First-principles data

Calculations on ScAuGa (P-6m2) with r2SCAN yield an energy above hull of 0.0 meV/atom, a cohesive energy of 4.23 eV/atom, a states at Fermi level of 0.30 per eV per atom, an unenhanced Sommerfeld coefficient of 2.13 mJ/(mol K²), a density of 9.42 g/cm³ and a formation energy with spin-orbit coupling of -0.832 eV/atom.

With r2SCAN, we obtain for tetragonal As2Mg (#98) a lowest optical phonon at the zone centre (negative if imaginary) of 84.79 cm⁻¹, a mean linear thermal expansion coefficient at 300 K of 6.430 10⁻⁶/K, a mean Grüneisen parameter at 300 K of 0.514, a heat capacity at constant pressure at 300 K of 69.78 J/(mol K) and an entropy at 298.15 K of 98.82 J/(mol K).

With a learned potential, quasi-harmonic to first order, at constant pressure, without any electrons' part, on a structure that the potential relaxed and DFT didn't, we obtain for tetragonal CoNi3O4 (#139) a heat capacity at constant pressure at 300 K by a learned potential of 165.6 J/(mol K).

With PBEsol+DMFT, we obtain for tetragonal Al2Co3Si (#123) an electronic heat capacity coefficient γ of 21.870 mJ/(mol K²).

With PBEsol+DMFT, we obtain for TiSn5In2O2 (I4/mmm) an electronic heat capacity coefficient γ of 14.85 mJ/(mol K²).

With r²SCAN+rVV10, we obtain for C12H26Cl2N2O2 (P-1) an isochoric heat capacity (50 K) of 88 J/(mol K), an isochoric heat capacity (100 K) of 158 J/(mol K), an isochoric heat capacity (200 K) of 246 J/(mol K), an isochoric heat capacity (298 K) of 339 J/(mol K), an isochoric heat capacity (600 K) of 603 J/(mol K) and an isochoric heat capacity (1000 K) of 801 J/(mol K).

Calculations on hexagonal GePdTa (#186) with PBEsol+DMFT yield an electronic heat capacity coefficient γ of 4.041 mJ/(mol K²).

With r2SCAN, we obtain for SmPu2O6 (P-3m1) (remark: 4f levels left out) a states at Fermi level of 0.32 per eV per atom, an unenhanced Sommerfeld coefficient of 6.75 mJ/(mol K²), a density of 10.36 g/cm³, a net moment without 4f moments of 7 μB per formula unit and a states at Fermi level with spin-orbit coupling of 0.36 per eV per atom.

When UNi2 (P63/mmc) is measured, the Sommerfeld coefficient is 84.9 mJ/(mol K²) (hexagonal Laves, low-temperature specific heat), the density is 13.46 g/cm³ (C14) and the formation enthalpy is -113.7 kJ/mol (295 K, solution calorimetry in liquid aluminium). Calculations on UNi2 (P63/mmc) with r2SCAN yield an energy above hull of 30 meV/atom, a states at Fermi level of 0.96 per eV per atom, an unenhanced Sommerfeld coefficient of 6.78 mJ/(mol K²), a density of 13.78 g/cm³ and a formation energy with spin-orbit coupling of -0.273 eV/atom.

Calculations on Sc5MgZn3 (P63/mcm) with r2SCAN yield an energy above hull of 46 meV/atom, a cohesive energy of 3.16 eV/atom, a states at Fermi level of 0.95 per eV per atom, an unenhanced Sommerfeld coefficient of 20.16 mJ/(mol K²) and a density of 4.08 g/cm³.

With r2SCAN, we obtain for orthorhombic Ca2Ge4IrRh (#38) an energy above hull of 77 meV/atom, a cohesive energy of 4.67 eV/atom, a states at Fermi level of 0.40 per eV per atom, an unenhanced Sommerfeld coefficient of 7.52 mJ/(mol K²), a density of 7.27 g/cm³ and a formation energy with spin-orbit coupling of -0.634 eV/atom.

Calculations on monoclinic InNbO4 (indium niobate) (#12) with r2SCAN yield a vibrational entropy (50 K) of 7.8 J/(mol K), a vibrational entropy (100 K) of 30.0 J/(mol K), a vibrational entropy (200 K) of 79.2 J/(mol K), a vibrational entropy (298 K) of 120.6 J/(mol K), a vibrational entropy (600 K) of 210.0 J/(mol K) and a vibrational entropy (1000 K) of 282.6 J/(mol K).

Calculations on orthorhombic scandium molybdate (Sc2Mo3O12) with r²SCAN, harmonic, at constant volume yield a harmonic heat capacity at 298 K by r2SCAN of 314 J/(mol K).

Calculations on monoclinic NbSe4Zr (#12) with r²SCAN+rVV10 yield an energy above hull of 60 meV/atom, a cohesive energy of 5.16 eV/atom, a states at Fermi level of 0.40 per eV per atom, an unenhanced Sommerfeld coefficient of 5.70 mJ/(mol K²) and a density of 5.85 g/cm³.

Calculations on orthorhombic Ga2Pd5Y (#71) with r2SCAN yield an energy above hull of 95 meV/atom, a cohesive energy of 4.49 eV/atom, a states at Fermi level of 0.42 per eV per atom, an unenhanced Sommerfeld coefficient of 8.00 mJ/(mol K²) and a density of 9.27 g/cm³.

Calculations on hexagonal AgS2V (#194) with PBEsol+DMFT yield an electronic heat capacity coefficient γ of 5.840 mJ/(mol K²).

Calculations on Y5CuZn4 (P4/mmm) with r2SCAN yield an energy above hull of 6 meV/atom, a cohesive energy of 3.39 eV/atom, a states at Fermi level of 0.87 per eV per atom, an unenhanced Sommerfeld coefficient of 20.5 mJ/(mol K²) and a density of 5.74 g/cm³.

Calculations on orthorhombic OSe4SnSr3 (#26) with PET-MAD, harmonic, at constant volume, on a structure that the potential relaxed and DFT didn't yield a harmonic heat capacity at 298 K by a learned potential of 211.5 J/(mol K).

As measured, Zr2SnC (P63/mmc) has a density of 7.16 g/cm³. Calculations on zirconium tin carbide MAX phase (Zr2SnC) with r2SCAN yield an energy above hull of 0.0 meV/atom, a cohesive energy of 6.44 eV/atom, a states at Fermi level of 0.39 per eV per atom, an unenhanced Sommerfeld coefficient of 3.68 mJ/(mol K²), a density of 7.19 g/cm³ and a formation energy with spin-orbit coupling of -0.880 eV/atom.

With r2SCAN, we obtain for monoclinic In5Pd2Y4 (#10) an energy above hull of 67 meV/atom, a cohesive energy of 4.05 eV/atom, a states at Fermi level of 0.57 per eV per atom, an unenhanced Sommerfeld coefficient of 14.9 mJ/(mol K²) and a density of 7.08 g/cm³.

Calculations on Ta7Re4B4 (Immm) with r²SCAN, harmonic, at constant volume yield a harmonic heat capacity at 298 K by r2SCAN of 312 J/(mol K).

With PBEsol+DMFT, we obtain for VZr2Se5S (Cm) an electronic heat capacity coefficient γ of 42.147 mJ/(mol K²).

Calculations on Se0.64Sb0.14Te0.13S0.09 glass with r²SCAN+rVV10 (remark: a learned potential made the glass) yield a vibrational entropy at 300 K of 5.41 k_B per atom and a zero-point energy of 23.4 meV/atom.

With r2SCAN, we obtain for tetragonal ordered Ca3In0.5Ga0.5 (#139) an energy above hull of 84 meV/atom, a cohesive energy of 2.49 eV/atom, a states at Fermi level of 0.80 per eV per atom, an unenhanced Sommerfeld coefficient of 7.56 mJ/(mol K²) and a density of 2.55 g/cm³.